Calculated properties

| Crystal | Space group | Case | Theory | Result | observed |
|---|---|---|---|---|---|
| MgGd3O | R-3m | - | DFT (PBEsol) | lattice constant a 6.802 Å; lattice constant c 8.366 Å; density 7.610 g/cm³; mean distance to the nearest neighbour 2.607 Å | - |
| KNb3O8 | Cmcm | - | rev-vdW-DF2 | lattice constant a 3.809 Å; lattice constant b 21.303 Å; lattice constant c 8.966 Å | a = 3.799, b = 21.16, c = 8.903 Å (diffraction, on the paper's own axes) |
| Cu12Pt3Rh | P4/mmm, No. 123 | nickel substitutional on copper (NiCu) (site 3 of 5), with 8.33% nickel | r2SCAN meta-GGA | lattice constant a 3.670 Å; lattice constant c 14.66 Å; mean distance from the doped site to its 12 nearest neighbours 2.587 Å; change in volume per atom -0.508 % | - |
| AgC4N3 | Ima2, No. 46 | - | rev-vdW-DF2 | lattice constant a 7.896 Å; lattice constant b 9.732 Å; lattice constant c 6.373 Å; density 2.684 g/cm³; mean distance to the nearest neighbour 1.316 Å; shortest distance from N to its first shell of neighbours 1.169 Å | a = 8.064, b = 9.777, c = 6.279 Å (single crystal, 100 K, single-crystal X-ray diffraction, on the paper's own axes) |